DFT results

NaCrSe₂ (R3̄m); r²SCAN; volume 20.7 A^3/atom [experiment: volume = 20.34 Å³/atom (4 K, diffraction)]
WC-type VN (P-6m2); GGA-PBEsol; volume 8.3 A^3/atom [experiment: VN (Fm-3m): volume = 8.79 Å³/atom (diffraction)]
tristrontium aluminate (I4/mmm); r2SCAN+rVV10; volume 12.8 A^3/atom
ordered Ba₀.₅Sr₀.₅PtGe₃ (Amm2); PET-OMat-S (machine-learned potential); volume 21.7 A^3/atom
Hf₃ZrN (Immm); r²SCAN; volume 18.6 A^3/atom
ordered Ge₀.₅Si₀.₅C (R3m), at 3 GPa; rev-vdW-DF2; volume 11.7 A^3/atom
Tl₅AmS₄ (C2/m); r2SCAN+rVV10; volume 28.6 A^3/atom
La₂Ir₂Ga₃ (C2/m); r²SCAN; volume 20.7 A^3/atom